According to SCAN0, CsNaZrF6 in P312 has a computed Eg (direct) of 10.19 eV.

At the HSE06 hybrid DFT level, Ba4SbCl5 in Immm shows a computed Eg (direct) of 1.953 eV.

According to vdW-DF3-opt1, C10H8N2 in P21/c has a computed Eg (direct) of 3.200 eV.

At the DFT (PBEsol) level, wolframite-type MgWO4 in P2/c (under biaxial strain of +1.6% in the (001) plane) shows a computed Eg (direct) of 3.431 eV. In the lab, MgWO4 (P2/c) shows an optical gap of 4.17 eV (at an unstated temperature, by ultraviolet–visible spectroscopy, on a sample made by solid-state reaction).

At the HSE06 hybrid DFT level, Mg2AsN3 in Cmc2_1 shows a computed Eg (direct) of 4.232 eV.

At the WC level, the (010) surface of NaCdAs in Pnma (8.9 Å film) shows a computed Eg (direct) of 0.197 eV.

At the HSE06 hybrid DFT level, the (11-20) surface of LiBa2AgP2 in P-6m2 (6.7 Å film) shows a computed Eg (direct) of 1.112 eV.

According to B3LYP, Ga5NP4 in Imm2 has a computed Eg (direct) of 1.519 eV.

According to DFT (PBEsol), anatase HfO2 (110) (8.4 Å thin film) has a computed Eg (direct) of 3.893 eV. In experiments on bulk HfO2 (monoclinic, P21/c), the smallest direct gap is 5.61 eV (powder, 300 K, diffuse reflectance).

At the r2SCAN meta-GGA level, CaAl2Se4 in I422 shows a computed Eg (direct) of 3.570 eV.

At the OFR2 level, HfSiGe2O8 in Cmmm (lattice fixed to that of HfTiGe2O8) shows a computed Eg (direct) of 1.819 eV.

At the GW (G0W0@PBE) level, TiGeO4 in I-4m2 (under biaxial strain of +2.4% in the (001) plane) shows a computed Eg (direct) of 4.376 eV.